Computed values

With r²SCAN+rVV10, we obtain for Rb₂Si₂O₅ (P2₁/c, #14) a shear modulus of elasticity of 13 GPa and an elastic modulus of 34 GPa. In experiments on Rb2Si2O5 (amorphous), the shear modulus is 13.9 GPa.
With DFT-HSE06, we obtain for RbGeI₃ (P2₁2₁2₁, #19) a computed Eg^dir of 2.93 eV.
With DFT-PBEsol, we obtain for C54 TiSi2 (Fddd) (+0.75% uniaxial strain along [010]) a volume per atom of 13.9 A^3/atom. In experiments on unstrained TiSi2 (Fddd), the volume is 14.14 Å³/atom (diffraction).
With DFT-r2SCAN, we obtain for FeNb₂O₆ (P4₂/mnm, #136) a density of 5.41 g/cm^3 and an E_coh per atom of 6.41 eV atom⁻¹.